First-principles data

## CuGaGe2P4 (space group I-4), interstitial H
the study of a defect (r2SCAN+rVV10, against HSE06's band edges) results
ΔH$_{f}$ of the defect at E$_{F}$ = E$_{VBM}$ + E$_{g}$/2 in its most favorable growth limit: 1.91 eV

## SrMg$_{4}$S$_{2}$O$_{3}$ (space group Cm, no. 8)
r2SCAN meta-GGA results
remark: doubtful: the cell and its end members may not have kept one structure
mixing energy relative to SrMg$_{4}$S$_{5}$ and SrMg$_{4}$O$_{5}$ in the C2/m structure: 102.4 meV atom⁻¹

## Ta2CN (space group P3m1), -1% biaxial strain in the (0001) plane
r2SCAN meta-GGA results
out-of-plane strain ε$_{⊥}$ for the (0001) orientation: 0.921 %

## Sn$_{2}$Pb$_{9}$Si (space group P3m1, no. 156)
optB86b-vdW results
N(E) within ~0.4 eV of E$_{F}$: 0.258 states/eV per atom

## TiCo$_{7}$ (space group Fm-3m, no. 225), -0.75% (001) biaxial strain
DFT (PBEsol) results
ΔE vs. the undeformed cell: 1.089 meV atom⁻¹
average in-plane stress (σ$_{xx}$ + σ$_{yy}$)/2 (tensile > 0): -2.057 GPa

## rhombohedral LaGaO3 (space group R-3c), +1.2% uniaxial strain along [1-100]
HSE06+BSE results
n at 589 nm including e–h interaction: 2.186

## Ba$_{2}$InIrO$_{6}$ (space group Fm-3m, no. 225)
r2SCAN meta-GGA results
reflectance dip wavelength: 540 nm
reflectivity at the dip wavelength: 19 %

## Ti$_{7}$O$_{9}$N$_{2}$ (space group C2/m, no. 12)
r2SCAN meta-GGA results
bulk modulus B$_{0}$: 180 GPa

## Li2NaTaS4 (space group P-42m), +4.5% biaxial strain in the (001) plane, other dimensions held
evGW@r2SCAN results
calculated min. direct gap: 6.851 eV

## Hf$_{2}$Zr$_{2}$S$_{7}$Se (space group Cm, no. 8)
PET-OMAD-S+D3(BJ) (machine-learned potential) results
lowest ω$_{opt}$(Γ) (< 0 if imaginary): 52.14 1/cm

## Ti$_{3}$WGa$_{2}$ (space group P4/mmm, no. 123)
r2SCAN meta-GGA results
bulk modulus B$_{0}$: 147 GPa

## C$_{9}$H$_{13}$NO$_{10}$ (space group P-1, no. 2)
r2SCAN+rVV10 results
m$_{h}$* at 5° from [1−10]: 42 m₀

## cubic potassium trifluorozincate
AM05 results
second-order elastic constant C$_{33}$: 126 GPa
second-order elastic constant C$_{44}$: 33.2 GPa
second-order elastic constant C$_{66}$: 33.2 GPa
experiment: C44 38.1 GPa

## InSe$_{3}$ (space group P1, no. 1), p-type carriers
HSE06+SOC results
maximum S²σ/τ at room temperature: 9.7 ×10¹⁰ W/(m K² s)
maximum S²σ/τ at 600 K: 28 ×10¹⁰ W/(m K² s)
maximum S²σ/τ at 900 K: 37 ×10¹⁰ W/(m K² s)

## R-3m Ge$_{4}$As$_{2}$Te$_{7}$ (0001)/Fm-3m PbS (111)
r2SCAN+rVV10 results
work of separation per unit area: 0.34 J/m2
d$_{min}$ (film–substrate): 3.43 Å

## TaNbMo$_{3}$ (space group R3m, no. 160)
r2SCAN meta-GGA results
length of lattice vector a: 4.517 Å
c: 14.01 Å
density: 11.30 g/cm3
average nearest-neighbour interatomic distance: 2.742 Å

## Hf0.733Np0.267N (space group Fm-3m), random alloy
r2SCAN meta-GGA results
average volume per atom: 12.4 Å³/atom

## In6Ga3Sn (space group R32)
r2SCAN meta-GGA results
mean Bader effective charge Q$_{B}$ of In: 0.16 e
mean Bader effective charge Q$_{B}$ of Ga: -0.23 e
mean Bader effective charge Q$_{B}$ of Sn: -0.27 e

## Zr4Zn3In (space group P4/mmm)
r2SCAN meta-GGA results
PDOS(E$_{F}$) of zirconium 4d orbitals per eV per atom of Zr: 0.77
PDOS(E$_{F}$) of zinc 3d orbitals per eV per atom of Zn: 0.009
PDOS(E$_{F}$) of indium 5s orbitals per eV per atom of In: 0.026
PDOS(E$_{F}$) of indium 5p orbitals per eV per atom of In: 0.094

## Y$_{2}$Pt$_{4}$In$_{3}$Ge (space group P-4m2, no. 115)
r2SCAN meta-GGA results
C$_{11}$: 146 GPa
C$_{12}$: 99.7 GPa
C$_{13}$: 107 GPa
C$_{33}$: 158 GPa
C$_{44}$: 33.3 GPa
C$_{66}$: 55.3 GPa

## Mg2Pb5Se7 (space group P-1), neutral Se vacancy (site 1 of 4), 28-atom cell, from the pure elements
DFT (PBEsol) results
defect formation energy: 2.41 eV

## LiLa2TaO6 (space group P21/c), holes
HSE06+SOC results
Seebeck coefficient α for a doping density of 1e+18/cm³ at 900 K: 871 uV/K
Seebeck coefficient α for a doping density of 1e+19/cm³ at 900 K: 672 uV/K
Seebeck coefficient α for a doping density of 1e+20/cm³ at 900 K: 474 uV/K
Seebeck coefficient α for a doping density of 1e+21/cm³ at 900 K: 276 uV/K

## Pt$_{2}$Si$_{3}$ (space group P6$_{3}$/mmc, no. 194)
r2SCAN meta-GGA results
bare Drude plasma energy: 6.06 eV
lowest principal unscreened plasma frequency: 4.94 eV
plasmonic quality factor −ε$_{1}$/ε$_{2}$ at 633 nm: 0.03
solar absorptance at zero transmittance: 43 %
daylight transmission at 10 nm thickness: 35 %
mean ε2 over 800–2500 nm (interband only, no Drude term): 21

## TlCd(NO$_{2}$)$_{3}$ (space group R3, no. 146), H$_{i}$ center
DD-RSH-CAM results
trap level E$_{t}$ − E$_{v}$ (+1/0): 3.10 eV
trap depth E$_{c}$ − E$_{t}$ (+1/0): 2.83 eV
trap level E$_{t}$ − E$_{v}$ (0/−1): 3.84 eV
trap depth E$_{c}$ − E$_{t}$ (0/−1): 2.09 eV